r²SCAN, harmonic run on Cs8In2O7 [No. 14] finished: ratio of the lowest phonon gap's upper edge to its lower (1 if there is no gap) by r2SCAN = 1.12, zero-point energy by r2SCAN = 30.7 meV per atom, vibrational entropy at 298 K by r2SCAN = 694 J/(mol K)
r²SCAN+U run on Sr2CoUO6 [No. 14] finished: isochoric heat capacity (50 K) = 42 J/(mol K), isochoric heat capacity (100 K) = 106 J/(mol K), isochoric heat capacity (200 K) = 178 J/(mol K), isochoric heat capacity (298 K) = 209 J/(mol K), isochoric heat capacity (600 K) = 238 J/(mol K), isochoric heat capacity (1000 K) = 245 J/(mol K)
r²SCAN+rVV10, harmonic run on Ni7SbAs2 [I4/mmm] finished: top of the phonon spectrum by r2SCAN = 308 cm⁻¹, vibrational entropy at 298 K by r2SCAN = 313 J/(mol K), most imaginary phonon (negative, or 0 if there is none) by r2SCAN = 0 cm⁻¹, root-mean-square displacement of Sb along one axis at 0 K by r2SCAN = 0.0333 Å, mean frequency of Sb's vibrations by r2SCAN = 152 cm⁻¹, mean force constant of Sb by r2SCAN = 188 N/m
DFT (r2SCAN) run on HfGe [No. 225] finished: mean linear thermal expansion coefficient at 300 K = 8.029 10⁻⁶/K, mean Grüneisen parameter at 300 K = 1.499, heat capacity at constant pressure at 300 K = 48.06 J/(mol K), entropy at 298.15 K = 68.48 J/(mol K)
PBEsol+DMFT run on MoGaOI4 [No. 5] finished: electronic heat capacity coefficient γ = 38.479 mJ/(mol K²)
PBEsol+DMFT run on TaCoNiAl [P3m1], 3 + 3 superlattice finished: electronic heat capacity coefficient γ = 14.684 mJ/(mol K²)
PBEsol+DMFT run on Mo2Ge [No. 164] finished: electronic heat capacity coefficient γ = 6.408 mJ/(mol K²)
r²SCAN, harmonic, at constant volume run on BaZn2(AsO4)2 [P21/c] finished: harmonic heat capacity at 298 K by r2SCAN = 243 J/(mol K)
DFT (r2SCAN) run on Ti4TaBi [No. 2] finished: energy above hull = 79 meV/atom, cohesive energy = 4.88 eV/atom, states at Fermi level = 0.67 per eV per atom, unenhanced Sommerfeld coefficient = 9.42 mJ/(mol K²), density = 8.51 g/cm³, formation energy with spin-orbit coupling = -0.027 eV/atom
r²SCAN+rVV10 run on amorphous Ta2O5-Al2O3-ZrO2-SiO2 (29.3 mol% ZrO2, 14.6 mol% Al2O3 and 8.1 mol% SiO2, balance Ta2O5) (remark: a learned potential made the glass) finished: vibrational entropy at 300 K = 2.26 k_B per atom, zero-point energy = 75.7 meV/atom
r²SCAN+U run on CrMoSiO6 [No. 102] finished: isochoric heat capacity (50 K) = 7.2 J/(mol K), isochoric heat capacity (100 K) = 36.0 J/(mol K), isochoric heat capacity (200 K) = 103.5 J/(mol K), isochoric heat capacity (298 K) = 148.5 J/(mol K), isochoric heat capacity (600 K) = 199.8 J/(mol K), isochoric heat capacity (1000 K) = 215.1 J/(mol K)
r²SCAN+DMFT at 600 K with a fixed double counting run on Ni2Cu3 [P-3m1], double counting: fixed, bands: r2scan, kelvin: 600 finished: magnetic ions' share of the states at the poorer edge of the gap by DMFT, taken as 0 if there is no gap or a wide band sets it = 0.00 %, electronic heat capacity coefficient by DMFT = 12.0 mJ/(mol K²)
DFT (r2SCAN) run on YNi4In6 [No. 121] finished: energy above hull = 0.0 meV/atom, cohesive energy = 3.72 eV/atom, states at Fermi level = 0.28 per eV per atom, unenhanced Sommerfeld coefficient = 7.3 mJ/(mol K²), density = 8.04 g/cm³
DFT (r2SCAN) run on BaPtPb3 [I4mm] finished: energy above hull = 0.0 meV/atom, cohesive energy = 3.81 eV/atom, states at Fermi level = 0.34 per eV per atom, unenhanced Sommerfeld coefficient = 4.00 mJ/(mol K²), density = 10.55 g/cm³, formation energy with spin-orbit coupling = -0.569 eV/atom
DFT (r2SCAN) run on MgMn6As4 [P-6m2] finished: energy above hull = 61 meV/atom, cohesive energy = 3.35 eV/atom, states at Fermi level = 0.50 per eV per atom, unenhanced Sommerfeld coefficient = 13.0 mJ/(mol K²), density = 6.00 g/cm³
DFT (r2SCAN) run on CaMg2Ga4 [No. 15] finished: energy above hull = 38 meV/atom, cohesive energy = 2.73 eV/atom, states at Fermi level = 0.32 per eV per atom, unenhanced Sommerfeld coefficient = 5.18 mJ/(mol K²), density = 4.20 g/cm³
r²SCAN, harmonic run on Nb2CuZn2Al [No. 12] finished: ratio of the lowest phonon gap's upper edge to its lower (1 if there is no gap) by r2SCAN = 1.18, zero-point energy by r2SCAN = 36.9 meV per atom, vibrational entropy at 298 K by r2SCAN = 172.8 J/(mol K)
DFT (r2SCAN) run on Ba3W2O9 [No. 167] finished: isochoric heat capacity (50 K) = 80 J/(mol K), isochoric heat capacity (100 K) = 150 J/(mol K), isochoric heat capacity (200 K) = 231 J/(mol K), isochoric heat capacity (298 K) = 276 J/(mol K), isochoric heat capacity (600 K) = 325 J/(mol K), isochoric heat capacity (1000 K) = 340 J/(mol K)
r²SCAN+rVV10 run on amorphous Ge22Si25Te53 (remark: a learned potential made the glass) finished: vibrational entropy at 300 K = 4.87 k_B per atom, zero-point energy = 29.7 meV/atom
r²SCAN+rVV10 run on BaAl2SnS6 [No. 15] finished: vibrational entropy (50 K) = 31 J/(mol K), vibrational entropy (100 K) = 92 J/(mol K), vibrational entropy (200 K) = 204 J/(mol K), vibrational entropy (298 K) = 287 J/(mol K), vibrational entropy (600 K) = 449 J/(mol K), vibrational entropy (1000 K) = 574 J/(mol K)
PBEsol+DMFT run on Zr2VSi2 [P4/mbm] finished: electronic heat capacity coefficient γ = 8.335 mJ/(mol K²)
DFT (r2SCAN) run on LaYNb [No. 129] finished: energy above hull = 121 meV/atom, cohesive energy = 4.71 eV/atom, states at Fermi level = 1.09 per eV per atom, unenhanced Sommerfeld coefficient = 7.68 mJ/(mol K²), density = 6.11 g/cm³
PBEsol+DMFT run on CrRh5 [No. 65] finished: electronic heat capacity coefficient γ = 25.146 mJ/(mol K²)
PBEsol+DMFT at 600 K, paramagnetic run on cubic SrVO3 finished: mass enhancement by DMFT = 1.65, electronic heat capacity coefficient γ by DMFT, per formula unit = 7.8 mJ/(mol K²), instantaneous local moment by DMFT = 1.576 μB, lasting local moment by DMFT = 0.39 μB, paramagnet's gap by DMFT = 0.0 eV [lab value: Sommerfeld coefficient = 8.2 mJ/(mol K²) (from about 0.5 to 20 K, by heat-pulse calorimetry, on a polycrystal)]